DFT results

Calculations on ScTaMnCo3 in R3m with the RPA on formation and cohesion (on r2SCAN's orbitals) (remark: from α-Mn and ferromagnetic hcp Co) yield a RPA formation energy of -0.16 eV atom⁻¹. Calculations on trigonal Ce2PCl2 in No. 164 with r2SCAN+rVV10 yield a saturation magnetization of 0.19 T and a spin polarization of the density of states at the Fermi level of 26 %. With r2SCAN, we obtain for Ca2Cu3AgGe4 in P-4m2 a maximum ρλ over the transport axes of 14.9 ×10⁻¹⁶ Ω m². Calculations on Na4BeAlSi4O12Cl in I-4 with r2SCAN yield a V_zz at the Si nucleus of -2.99 ×10²¹ V/m², a silicon electric field gradient (EFG) asymmetry parameter of 0.70, a V_zz at the Cl nucleus of 0.44 ×10²¹ V/m², a chlorine electric field gradient (EFG) asymmetry parameter of 0.00, a modulus of the chlorine nuclear quadrupole coupling e²Qq/h of 0.862 MHz and a highest Cl NQR frequency of 0.431 MHz. With HSE06, as a correction to r2SCAN+rVV10, we obtain for a (100) slab of monoclinic Cu2ZnSiSe2S2 in No. 5 a surface ionisation energy calculated with HSE06 of 5.25 eV and an E_vac − E_CBM (HSE06, most stable face) of 3.15 eV. With r2SCAN, we obtain for tetragonal Zr2TiAuC in No. 123 (remark: metallic, and in good metals electrons carry most of the heat) a K/μ of 1.59, a compressional wave velocity of 5.95 km/s, a sound velocity v_T (shear mode) of 3.48 km/s, an average acoustic velocity of 3.86 km/s, a Debye temperature of 446 K and a glass limit of κ_lat of 1.1 W/mK. Calculations on B2 ZrRu with HSEsol yield an enthalpy of formation of -0.87 eV atom⁻¹. Experimentally, it has a formation enthalpy of -137 kJ/mol (calorimetry). With r2SCAN, we obtain for Sn 3d in orthorhombic Rh2Sn in No. 62 (reference: white tin, in space group 141) a core-electron binding energy (CEBE) measured from the Fermi level of 484.88 eV, a chemical shift of the core level of -0.02 eV, a ΔBE (initial-state contribution) of -0.34 eV and a screening contribution to ΔE_B of 0.31 eV. With HSE06, we obtain for a (100) slab of orthorhombic GaAl4AsSb4 in No. 44 (4.3 Å film) an average nearest-neighbor distance of 2.532 Å, a film thickness (nucleus to nucleus) of 2.945 Å and a smallest interatomic separation of 2.400 Å. With r2SCAN, we obtain for orthorhombic Ba2PdAu3 in No. 25 an unscreened plasma frequency of 3.47 eV, a √⟨v_F²⟩ of 6.29 ×10⁵ m/s, a product of electrical resistivity ρ and carrier mean free path λ of 27.1 ×10⁻¹⁶ Ω m², a minimum unscreened plasma frequency of 2.88 eV, a Drude plasma energy (maximum over directions) of 4.10 eV and a ρλ product along the best axis of 18.9 ×10⁻¹⁶ Ω m². Calculations on holes in Ge3Te2Se in C2/m with HSE06 + SOC yield a maximum power factor divided by relaxation time at 300 K with a Seebeck coefficient magnitude of at least 100 μV/K of 5.5 ×10¹⁰ W/(m K² s). With r2SCAN, we obtain for orthorhombic Ba2Cu3O5 in No. 65 (at 600 K) a lattice thermal conductivity (κ_l) along [100] of 3.5 W/mK, a κ_L along b of 2.6 W/mK and a lattice thermal conductivity along the c axis of 1.5 W/mK.